First-principles data

Experimentally, GeO2 (rutile, P42/mnm) has a band gap of 4.68 eV. DD-r²SCANH gives germanium oxide (GeO2) (P-3m1) a computed Eg (direct) of 6.981 eV.

BLYP predicts that Ba3Al2O6 (I4/mmm) has a computed Eg (direct) of 1.838 eV.

HSE06 hybrid DFT predicts that MgCd5S4Se2 (Cm) has a computed Eg (direct) of 2.178 eV.

HSE06 hybrid DFT predicts that Ga4Al3PAs6 (R3m) has a computed Eg (direct) of 1.876 eV.

DFT-LDA gives FeC6Ge2N6 (P-3) (remark: doubtful: the cell's symmetry or starting geometry may have kept it from a lower structure) a computed Eg (direct) of 3.691 eV.

In the lab, unstrained Se (P3221) shows a smallest direct gap of 1.95 eV (at an unstated temperature). QSGW gives trigonal elemental selenium (P3121) (+1.12% shear strain between [0001] and [1-100]) a computed Eg (direct) of 2.093 eV.

DFT (PBEsol) gives MgCaTe2 (P4/mmm) a computed Eg (direct) of 0.748 eV.

In the lab, SrB6 (Pm-3m) shows a band gap of 1.0 eV (cubic hexaboride (CaB6 type), 20 K, ARPES). HSE06 hybrid DFT predicts that strontium boride (SrB6) (Pm-3m) has a computed Eg (direct) of 0.409 eV.

HSE03 gives a freestanding sheet of ZrBrCl (P21/m) (2 layers) a computed Eg (direct) of 0.841 eV and a hole effective mass mh* harmonically averaged over directions of 0.893 m0.

HSE06 hybrid DFT predicts that InAlPAs (Pmm2) has a computed Eg (direct) of 1.637 eV.

TPSS gives ZrSb2O6F2 (P-3m1) a computed Eg (direct) of 2.550 eV.

SCAN predicts that Pb3MgS4 (P4/mmm) (+3% biaxial strain in the (001) plane) has a computed Eg (direct) of 0.669 eV.